Rhodium (Rh)'s electron affinity is 1.14 eV. For europium (Eu), the electron affinity is 0.12 eV. What is the electron affinity of nitrogen (N)? It is zero or negative, since the atom doesn't bind an extra electron. The measured electron affinity of carbon (C) is 1.26 eV.